Computed values

formula	space group	system	theory	remark	result	measured
PtCu$_{3}$	#194	-	r2SCAN meta-GGA	-	min. optical phonon freq. at Γ (imag. as negative) 71.18 1/cm; orientation-averaged linear thermal expansion coefficient α$_{L}$(300 K) 12.45 ppm/K; CTE perpendicular to c at 300 K 11.45 ppm/K; c-axis coefficient of thermal expansion (CTE) at 300 K 14.45 ppm/K; overall Grueneisen parameter (T = 300 K) 2.205; heat capacity at 300 K under constant pressure 98.12 J/(mol K)	-
B20 RhSn	-	at 1.5 GPa	PBEsol+DMFT	-	electronic heat capacity coefficient 1.370 mJ/(mol K²)	-
La$_{4}$Cu$_{6}$MnS$_{10}$	#2	-	r2SCAN meta-GGA	-	lattice vibrational entropy at 50 K 86 J/(mol K); lattice vibrational entropy at 100 K 256 J/(mol K); lattice vibrational entropy at 200 K 533 J/(mol K); lattice vibrational entropy at 298 K 722 J/(mol K); lattice vibrational entropy at 600 K 1075 J/(mol K); lattice vibrational entropy at 1000 K 1340 J/(mol K)	-
Zr$_{3}$Ti$_{3}$CN$_{2}$	#157	-	PBEsol+DMFT	-	electronic heat capacity coefficient 34.056 mJ/(mol K²)	-
Bi$_{3}$Fe$_{2}$GaO$_{9}$	#9	-	a learned potential, harmonic, on a structure that the potential relaxed and DFT didn't	-	upper-to-lower edge frequency ratio of the lowest phonon band gap (machine-learning potential, 1 if no gap) 1.15; E$_{ZP}$ (ML potential) 57.2 meV atom⁻¹; S$_{vib}$ (298 K, MLIP) 351 J/(mol K)	-
KCuSe	#194	-	r2SCAN meta-GGA	-	lattice vibrational entropy at 50 K 15.6 J/(mol K); lattice vibrational entropy at 100 K 46.5 J/(mol K); lattice vibrational entropy at 200 K 90.9 J/(mol K); lattice vibrational entropy at 298 K 119.1 J/(mol K); lattice vibrational entropy at 600 K 170.4 J/(mol K); lattice vibrational entropy at 1000 K 208.5 J/(mol K)	-
CrNi$_{12}$Al$_{3}$	#123	-	r2SCAN meta-GGA	-	distance to the convex hull 2 meV atom⁻¹; energy of cohesion 4.70 eV atom⁻¹; DOS at E$_{F}$ 0.67 per eV per atom; band-structure Sommerfeld coefficient γ$_{band}$ 25.3 mJ/(mol K²); density ρ 7.95 g/cc	-
La$_{6}$N$_{5}$	#12	-	r2SCAN meta-GGA	-	distance to the convex hull 0.0 meV atom⁻¹; energy of cohesion 5.73 eV atom⁻¹; DOS at E$_{F}$ 0.31 per eV per atom; band-structure Sommerfeld coefficient γ$_{band}$ 8.1 mJ/(mol K²); density ρ 6.70 g/cc	-
MgScTiS$_{4}$	#74	-	r2SCAN meta-GGA	-	distance to the convex hull 44 meV atom⁻¹; energy of cohesion 4.99 eV atom⁻¹; DOS at E$_{F}$ 0.24 per eV per atom; band-structure Sommerfeld coefficient γ$_{band}$ 4.06 mJ/(mol K²); density ρ 2.80 g/cc	-
epsilon-Co	#213	-	PBEsol+DMFT	-	electronic heat capacity coefficient 16.59 mJ/(mol K²)	Co (P63/mmc): Sommerfeld coefficient = 4.38 mJ/(mol K²) (from the low-temperature heat capacity)
amorphous SiO$_{2}$–Y$_{2}$O$_{3}$–B$_{2}$O$_{3}$ (70.1 mol% SiO$_{2}$, 26 mol% Y$_{2}$O$_{3}$, 3.9 mol% B$_{2}$O$_{3}$)	-	-	r2SCAN+rVV10	a learned potential made the glass	vibrational entropy at 300 K 2.02 k_B per atom; zero point energy E$_{ZP}$ 89.2 meV atom⁻¹	-
MgNi6Si4	P-6m2	-	r2SCAN meta-GGA	-	distance to the convex hull 24 meV atom⁻¹; energy of cohesion 4.88 eV atom⁻¹; DOS at E$_{F}$ 0.32 per eV per atom; band-structure Sommerfeld coefficient γ$_{band}$ 8.4 mJ/(mol K²); density ρ 6.13 g/cc	-
Co$_{2}$AuCu$_{2}$In	#156	-	PBEsol+DMFT	-	electronic heat capacity coefficient 49.848 mJ/(mol K²)	-
Ba$_{2}$LaZn$_{6}$	#191	-	r2SCAN meta-GGA	-	distance to the convex hull 78 meV atom⁻¹; energy of cohesion 2.08 eV atom⁻¹; DOS at E$_{F}$ 1.06 per eV per atom; band-structure Sommerfeld coefficient γ$_{band}$ 22.59 mJ/(mol K²); density ρ 5.68 g/cc	-
CuAuSi	#69	-	r2SCAN meta-GGA	-	distance to the convex hull 36 meV atom⁻¹; energy of cohesion 4.00 eV atom⁻¹; DOS at E$_{F}$ 0.15 per eV per atom; band-structure Sommerfeld coefficient γ$_{band}$ 1.02 mJ/(mol K²); density ρ 10.1 g/cc; formation energy with SOC -0.012 eV atom⁻¹	-
Rb2Hg2PdI4	I4/mmm	-	r2SCAN+rVV10	-	distance to the convex hull 102 meV atom⁻¹; energy of cohesion 2.33 eV atom⁻¹; DOS at E$_{F}$ 0.15 per eV per atom; band-structure Sommerfeld coefficient γ$_{band}$ 3.15 mJ/(mol K²); density ρ 6.22 g/cc; formation energy with SOC -0.820 eV atom⁻¹	-